F2 H1 I1 Si1 (space group P-1)
functional: r²SCAN+D4
atomic volume: 21.2 Å³/atom

Ge1 Si1 (space group P-6m2), +2.4% equibiaxial strain in (0001)
functional: PBEsol
atomic volume: 22.1 Å³/atom

BaSrMg4Sb4 (space group C2/m)
functional: PET-OMAD-S (machine-learned potential)
atomic volume: 30.6 Å³/atom

Ge5 Sn1 (space group I-4m2)
functional: PET-OMAD-S (machine-learned potential)
atomic volume: 24.7 Å³/atom

F3 Li1 Pb1 (space group R-3)
functional: rev-vdW-DF2
atomic volume: 13.9 Å³/atom

Na3Y2Co9O18 (space group C2/m)
functional: r2SCAN
atomic volume: 10.2 Å³/atom

O12 Sb5 Y3 (space group I-43m)
functional: r²SCAN+rVV10
atomic volume: 15.4 Å³/atom

Bi2 Cs1 Cu1 Ti1 (space group I-4m2)
functional: PBE
atomic volume: 32.5 Å³/atom

H1 I1 Li2 O1 (space group Pnma)
functional: PBE+D3(BJ)
atomic volume: 18.3 Å³/atom
observed: volume = 19.12 Å³/atom (diffraction)

Mg1 O4 Rb2 Si1 (space group Cmc21)
functional: r2SCAN
atomic volume: 16.9 Å³/atom

HfMoWC2 (space group R3m)
functional: r2SCAN
atomic volume: 12.6 Å³/atom

Mg3WN4 (space group Fmm2)
functional: r²SCAN+rVV10
atomic volume: 10.3 Å³/atom

antimony(III) chloride (space group Pnma)
functional: r²SCAN+D4
atomic volume: 29.2 Å³/atom

magnesium germanium nitride (space group P3m1), -0.75% equibiaxial strain in (0001)
functional: SevenNet-l3i5 (machine-learned potential)
atomic volume: 12.2 Å³/atom

scandium oxyhydroxide (space group Cmc21)
functional: HSE06+D3
atomic volume: 10.3 Å³/atom

Ca1 Np2 O8 Sr1 (space group C2/m)
functional: r2SCAN
atomic volume: 13.3 Å³/atom

Li4ZnAl (space group P3m1)
functional: r2SCAN
atomic volume: 15.9 Å³/atom

S4 Sb1 Tl3 (space group I-43m)
functional: r²SCAN+rVV10
atomic volume: 28.2 Å³/atom
observed: S4 Sb1 Tl3 (P1): volume = 27.74 Å³/atom (diffraction)

hexagonal diamond Si (space group P63/mmc), +0.5% uniaxial strain along [11-20]
functional: modified Tersoff (force field)
atomic volume: 20.1 Å³/atom
observed: unstrained Si (Fd-3m): volume = 20.02 Å³/atom (300 K, diffraction)

B4 Ga1 Nb3 (space group P-6m2)
functional: r2SCAN
atomic volume: 11.3 Å³/atom

Pd5 Sb3 Sr1 (space group Cmcm)
functional: r2SCAN
atomic volume: 21.3 Å³/atom

Cl6 Re1 Ru1 (space group P-31m)
functional: r2SCAN
atomic volume: 25.5 Å³/atom

zinc-blende ZnSe (space group F-43m)
functional: PET-OMat-S (machine-learned potential)
atomic volume: 23.6 Å³/atom
observed: volume = 22.76 Å³/atom (diffraction)

SrB6O10 (space group P1)
functional: r2SCAN
atomic volume: 8.0 Å³/atom